Li4H3 (P4/mmm)
functional: rev-vdW-DF2
density: 0.77 g/cm^3
energy relative to competing phases: 72 meV/atom
DOS at the Fermi level: 0.19 per eV per atom

bcc Na
functional: r2SCAN
mean atomic volume: 37.7 Å³ per atom
expt.: volume 39.49 Å³/atom (293 K, diffraction)